1. CdCa$_2$As$_2$ (Cmc2$_1$): DFT-PBE computed band gap 0.86 eV; vs measured: band gap 1.0 eV (UV/vis absorption)